| Crystal | Space group | System | Functional | Result | observed |
|---|---|---|---|---|---|
| beta-brass (ZnCu) | Pm-3m | - | r2SCAN | one-dimensional r.m.s. amplitude of vibration of copper atoms at 0 K 0.048 angstrom; one-dimensional r.m.s. amplitude of vibration of zinc atoms at 0 K 0.046 angstrom | - |
| RuCaB | P-6m2 | - | r2SCAN | resistivity × MFP, worst axis 35.6 ×10⁻¹⁶ Ω m² | - |
| SnMnCo<sub>2</sub> | Fm-3m | oxygen interstitial (O<sub>i</sub>) | r2SCAN | relaxation volume of one O interstitial 15.5 Å³; O-induced change in net cell magnetic moment (one atom added) 3.01 μ_B | - |
| VN (100)/Bi<sub>2</sub>OS<sub>2</sub> (001) interface | - | - | r2SCAN+rVV10 | closest atomic contact across the interface 2.62 angstrom | - |
| WAl<sub>2</sub>Sr<sub>3</sub>O<sub>9</sub> | P-3m1 | - | r2SCAN | mean polar LO phonon energy 77 meV | - |
| Re<sub>2</sub>La<sub>3</sub>O<sub>9</sub> | P-1 | - | r2SCAN | energy separation between the two highest valence bands 0.74 eV | - |
| VTaCu<sub>6</sub>S<sub>8</sub> | P-4m2 | - | r2SCAN shifted to the HSE06 gap | long-wavelength refractive index 2.56; ε<sub>∞</sub> 6.56; optical constant n at 589 nm 2.82; optical birefringence (λ → ∞) 0.001; birefringence Δn at 589 nm 0.002; photon energy at which the direct absorption coefficient reaches 1 μm⁻¹ 2.56 eV | - |
| tunisite (NaCa<sub>2</sub>Al<sub>4</sub>(CO<sub>3</sub>)<sub>4</sub>(OH)<sub>8</sub>Cl) | - | - | r2SCAN+rVV10 | average Bader charge of Na 0.91 e; average Bader charge of Ca 1.66 e; average Bader charge of Al 2.61 e; average Bader charge of H 0.60 e; average Bader charge of C 2.41 e; average Bader charge of O -1.42 e | - |
| GaRhMg<sub>3</sub> | Cmcm | - | r2SCAN | average Bader charge of Mg 1.48 e; average Bader charge of Rh -3.33 e; average Bader charge of Ga -1.12 e | - |
| BaAu<sub>2</sub>O<sub>4</sub> (110)/AlAs (110) heterojunction | - | - | r2SCAN+rVV10 with HSE06 band edges | VBO (film relative to the substrate) -1.17 eV; CBO (film relative to the substrate) -0.15 eV | - |
| Bi<sub>2</sub>BaO<sub>6</sub>(11-20) slab | P-31m | 5.6-Å-thick slab | r2SCAN+D4 | surface IP 7.45 eV | - |
| TaDyN<sub>2</sub>(010) slab | Pnma | - | r2SCAN | work function 3.47 eV | - |
| Nd6Zn5 | Immm | - | r2SCAN+rVV10 | E<sub>f</sub> -0.26 eV atom⁻¹ | - |
| CaAg2GeSe4 | I222 | holes | HSE06 + SOC | Seebeck coefficient (1e+18 cm⁻³ doping, 300 K) 371 μV K⁻¹; Seebeck coefficient (1e+19 cm⁻³ doping, 300 K) 183 μV K⁻¹; Seebeck coefficient (1e+20 cm⁻³ doping, 300 K) 55 μV K⁻¹ | - |
| MnCaO<sub>3</sub> | R-3 | - | r2SCAN+U | calculated E<sub>g</sub> (direct) 2.76 eV | MnCaO3 (Pnma): optical gap = 1.55 eV (at room temperature, from the onset of optical conductivity) |
| Ti15CrAl16 | P4/mmm | - | r2SCAN | signed distance to the hull of all other phases (positive above) 13 meV atom⁻¹; Fermi-level density of states 0.58 per eV per atom | - |